## NdFe4As12 (Im-3, Z = 2, X-ray diffraction)
Measured results
cell volume: 573.6 Å³

## CsPbF3 (Pm-3m, Z = 1, 298 K, neutron powder diffraction)
Measured results
cell volume: 110.8 Å³

## NpSi (Cmcm, 16 atoms per cell, X-ray diffraction)
Measured results
cell volume: 336.7 Å³

## Sr2FeO4 (I4/mmm, Z = 2, 300 K, synchrotron powder X-ray diffraction)
Measured results
cell volume: 184.9 Å³

## K2PHO4 (Pna21, Z = 12, 300 K, diffraction)
Measured results
cell volume: 1378 Å³

## H4CN2O (P-421m, Z = 2, 123 K, diffraction)
Measured results
cell volume: 146.2 Å³

## Sb2CoO4 (Pb3O4 type, P42/mbc, Z = 4)
Measured results
cell volume: 426 Å³

## Cu2S (β, P63/mmc, 6 atoms per cell, high-temperature form, stable above 110 C)
Measured results
cell volume: 91.34 Å³

## B2W (P6/mmm, Z = 1, diffraction)
Measured results
cell volume: 24.09 Å³

## Rb2PdCl6 (cubic, Fm-3m, Z = 4)
Measured results
cell volume: 961.5 Å³

## Al2SiO4F2 (Pnma, 36 atoms per cell, diffraction)
Measured results
cell volume: 345.5 Å³

## AgSbTe2 (P4/mmm, Z = 1, 293 K, diffraction)
Measured results
cell volume: 111.6 Å³

## LaNi5Sn (CeNi5Sn type, P63/mmc, Z = 4)
Measured results
cell volume: 427.8 Å³

## YAs (NaCl type, Fm-3m, 8 atoms per cell)
Measured results
cell volume: 193.7 Å³

## NaNbO3 (perovskite (E2_1), Pm-3m, 5 atoms per cell, indexed as cubic perovskite type)
Measured results
cell volume: 59.32 Å³

## InH3C3O6 (P63, 78 atoms per cell, 298 K, diffraction)
Measured results
cell volume: 944.5 Å³

## C5H4O2N3Cl (Pnma, 60 atoms per cell, 296 K, diffraction)
Measured results
cell volume: 669.1 Å³

## SrF2 (fluorite, Fm-3m, 12 atoms per cell)
Measured results
cell volume: 196.1 Å³

## La (γ, cI2, Im-3m, 2 atoms per cell, phase stable above 868 C)
Measured results
cell volume: 77.58 Å³

## SrCo2Ge2 (I4/mmm, 10 atoms per cell)
Measured results
cell volume: 177.3 Å³

## ErNiBi (F-43m, 12 atoms per cell, polycrystal, powder X-ray diffraction)
Measured results
cell volume: 260.4 Å³

## CsPb2Cl5 (tetragonal layered, I4/mcm, Z = 4, single crystal, 300 K, single-crystal X-ray diffraction)
Measured results
cell volume: 972.1 Å³

## Mg2Gd (Cu2Mg type, Fd-3m, Z = 8)
Measured results
cell volume: 630.5 Å³

## OsW2 (D8b, P42/mnm, Z = 10)
Measured results
cell volume: 461.8 Å³